{"compound": "strontium metavanadate", "space_group": "Pnma, No. 62", "method": "HSE06, on the structure from r2SCAN+U, of the electrons alone, at long wavelengths", "HSE06 refractive index": 2.010, "birefringence at the HSE06 level": 0.168}
{"compound": "platinum", "space_group": "Fm3̄m, No. 225", "method": "RPBE", "volume per atom [Å³ per atom]": 15.9, "expt.": "volume 15.08 Å³/atom (diffraction)"}
{"compound": "AgCoS2", "space_group": "R-3m", "system": "electrons", "method": "r2SCAN + SOC", "remark": "The undoped crystal's own electrons and holes change the coefficient by 10 μV/K or more up to 10¹⁸ per cm³ at 600 K and up to 10¹⁹ at 900 K, and the second set's often at heavier doping and lower temperature too. Those values hang on the gap, and on giving electrons and holes the same relaxation time. r2SCAN usually makes a gap too narrow. HSE06 gives these bands a gap of 1.23 eV", "Seebeck coefficient at 900 K and a carrier concentration of 1e+18 cm⁻³ [μV/K]": -322, "Seebeck coefficient at 900 K and a carrier concentration of 1e+19 cm⁻³ [μV/K]": -384, "Seebeck coefficient at 900 K and a carrier concentration of 1e+20 cm⁻³ [μV/K]": -321, "Seebeck coefficient at 900 K and a carrier concentration of 1e+21 cm⁻³ [μV/K]": -157}
{"compound": "Ba6As3O", "space_group": "Cmc21", "method": "r2SCAN+rVV10", "total magnetic moment per atom [Bohr magnetons per atom]": 0.09}
{"compound": "rubidium lithium iridium iodide (Rb₂LiIrI₆)", "space_group": "P3̄m1, No. 164", "system": "at 4 GPa", "method": "LDA", "volume per atom [Å³ per atom]": 29.3}
{"compound": "La-Au-Zn-Ga compound La₂Au₃Zn₄Ga", "space_group": "P4̄m2, No. 115", "method": "r²SCAN", "remark": "metallic, and in good metals electrons carry most of the heat", "B/G": 5.11, "longitudinal wave velocity [km s⁻¹]": 3.43, "transverse sound velocity [km s⁻¹]": 1.35, "Debye sound velocity vD [km s⁻¹]": 1.53, "Debye characteristic temperature [K]": 167, "theoretical minimum κL [W/(m·K)]": 0.46}
{"compound": "SbSeI", "space_group": "Pnma", "method": "vdW-DF-cx", "theoretical smallest direct band-gap energy Eg,dir [eV]": 1.31}
{"compound": "silver manganese selenide (AgMn₂Se₄)", "space_group": "P2/m, No. 10", "method": "r²SCAN", "Ag 4d PDOS per atom integrated over occupied states": 9.8, "barycentre of the filled part of the Ag 4d band referenced to the Fermi energy [eV]": -4.17, "Mn 3d PDOS per atom integrated over occupied states": 5.3, "barycentre of the filled part of the Mn 3d band referenced to the Fermi energy [eV]": -3.61, "Se 4p PDOS per atom integrated over occupied states": 4.7, "barycentre of the filled part of the Se 4p band referenced to the Fermi energy [eV]": -3.25}
{"compound": "α-tin monoxide", "method": "r2SCANh", "theoretical bandgap [eV]": 0.78, "expt.": "band gap 0.7 eV"}
{"compound": "Ru-Rh compound RuRh", "space_group": "P3̄m1, No. 164", "system": "(0001) surface plane", "method": "RPBE", "RPBE ΔE_ads(*N) [eV]": 0.32, "RPBE ΔE_ads(*O) [eV]": 0.83, "RPBE adsorption energy difference E_ads(N) − E_ads(O) [eV]": -0.51}
{"compound": "BaGa₃AlThN₆", "space_group": "P1, No. 1", "method": "PBEsol", "volume per atom [Å³ per atom]": 13.9}
{"compound": "yttrium scandium oxide (Y₃ScO₆)", "space_group": "Cmc2₁, No. 36", "system": "chlorine on the oxygen site, site 8b at 0.16 0.01 0.27", "method": "r2SCAN with HSE06 band edges", "remark": "further charges may be stable", "ZPL for capture of a valence-band hole (initial charge state 0) [eV]": 4.61, "structural relaxation energy after a defect of charge 0 captures a hole [eV]": 0.98, "mean energy of the phonons coupled to hole capture by a centre of charge 0 [meV]": 61, "HR factor S, lower limit (h⁺ capture, charge state 0)": 16.1, "classical barrier height Eb for nonradiative h⁺ capture at q = 0 [eV]": 3.37, "peak emission energy Eem for hole capture at charge 0 (if radiative) [eV]": 3.63}
{"compound": "indium niobate", "space_group": "P2/c, No. 13", "system": "positive charge carriers (holes)", "method": "HSE06 + SOC", "Seebeck coefficient at 300 K and a carrier concentration of 1e+18 cm⁻³ [μV/K]": 676, "Seebeck coefficient at 300 K and a carrier concentration of 1e+19 cm⁻³ [μV/K]": 478, "Seebeck coefficient at 300 K and a carrier concentration of 1e+20 cm⁻³ [μV/K]": 289, "Seebeck coefficient at 300 K and a carrier concentration of 1e+21 cm⁻³ [μV/K]": 148}
{"compound": "SrZr(BO3)2", "space_group": "R-3", "method": "r²SCAN", "volume per atom [Å³ per atom]": 12.2}
{"compound": "yttrium nickel gallium silicide (Y₃NiGa₃Si₂)", "space_group": "P6̄2m, No. 189", "method": "LDA", "remark": "doubtful: it includes the strain energy of another functional's geometry", "ΔHf [eV/atom]": -0.74}
{"compound": "sodium zinc arsenate", "space_group": "I4̄, No. 82", "system": "-1% uniaxial strain along [100]", "method": "HSE06", "theoretical smallest valence-to-conduction band gap at the same k-point [eV]": 5.223}
{"compound": "Fe-Ni-Ir compound FeNiIr₂", "space_group": "I4̄m2, No. 119", "method": "r2SCAN + SOC", "spin magnetisation [T]": 0.90}
{"compound": "Nd3InC", "space_group": "Pm-3m", "method": "r²SCAN", "Re εr at 633 nm wavelength": 8.3, "imaginary part of the dielectric function at 633 nm": 20}
{"compound": "Pd-Sn compound Pd₅Sn₇", "space_group": "C2, No. 5", "method": "r²SCAN", "DOS at EF [per eV per atom]": 0.33}
{"compound": "ScPt₃(100)/beryllium oxide (101̄0) interface", "method": "r2SCAN+rVV10 with HSE06 band edges", "remark": "this method failed a lab check: a barrier's change between two metals on one substrate", "n-type Schottky barrier [eV]": 5.12, "p-type Schottky barrier [eV]": 4.47}
{"compound": "calcium hafnium titanium oxide (CaHfTi₂O₇)", "space_group": "P1̄, No. 2", "system": "hafnium-on-calcium antisite, site 2i at 0.25 0.5 0.5", "method": "r2SCAN with HSE06 band edges", "remark": "further charges may be stable", "unpaired electron count at charge +2": 0.00, "unpaired electron count at charge +1": 1}
{"compound": "NASICON-type KSn₂(PO₄)₃", "method": "HSE06", "theoretical smallest direct band-gap energy Eg,dir [eV]": 5.82, "theoretical Eg^SOC [eV]": 5.80, "theoretical Eg^dir (with SOC) [eV]": 5.82}
{"compound": "Ca-Ga compound CaGa₅", "space_group": "I4/mmm, No. 139", "method": "r²SCAN", "lightness in the CIE L*a*b* color space": 82, "CIELAB red-green coordinate a*": 0.00, "CIELAB b* (+ yellow, − blue)": 0.00, "colour coordinate C* (CIELAB)": 0.00}
{"compound": "U4Tc7Si6", "space_group": "Im-3m", "method": "r²SCAN", "bulk modulus K [GPa]": 183}
{"compound": "Ti-Au-In compound TiAuIn", "space_group": "P6₃/mmc, No. 194", "method": "r²SCAN", "remark": "doubtful: a missing or small moment may come from starting with too little spin, or none", "electrical resistivity at 300 K [micro-ohm cm]": 49.7}
{"compound": "LaMnSiN(101) slab", "space_group": "P4/nmm, No. 129", "system": "terminated by La over Mn", "method": "r²SCAN", "local magnetic moment of the topmost Mn atoms [μ_B]": 3.59}
{"compound": "platinum digermanide", "space_group": "P2₁/c, No. 14", "method": "r²SCAN", "bulk modulus K [GPa]": 123}
{"compound": "elpasolite CLYB", "method": "r2SCAN+rVV10 shifted to the HSE06 gap", "long-wavelength refractive index": 1.80, "ε_inf": 3.25, "optical constant n at 589 nm": 1.84, "reciprocal dispersive power": 32, "direct absorption edge (α = 1 μm⁻¹) [eV]": 5.44, "theoretical offset of the absorption onset above the band gap [eV]": 0.16}
{"compound": "C₂H₈NCl", "space_group": "P2₁/m, No. 11", "method": "r2SCAN+rVV10", "electron effective mass along [010] [m_e]": 0.60, "electron effective mass along a direction 28° from [100] [m_e]": 0.86, "me* along [101] [m_e]": 1.6}
{"compound": "BiSbTe", "space_group": "Pnma, No. 62", "system": "recoil-free γ-ray resonance absorption by antimony-121", "method": "r2SCAN+rVV10", "isomer shift at Sb nuclei (InSb standard) [mm/s]": -2.65, "eQV_zz(Sb) [mm/s]": 5.22, "Vzz at the Sb nucleus [×10²¹ V/m²]": -11.9}
{"compound": "calcium iron americium oxide (CaFe₂AmO₆)", "space_group": "P2₁, No. 4", "method": "r2SCAN+U", "hole effective mass along b [m_e]": 8.1, "hole band mass in a direction inclined at 2° to [001] [m_e]": 9.5, "m* of holes at 2° from the normal to (100) [m_e]": 19}
{"compound": "ordered AlP₀.₅As₀.₂₅Sb₀.₂₅", "space_group": "Pmm2, No. 25", "method": "r²SCAN", "electron effective mass [m_e]": 0.28}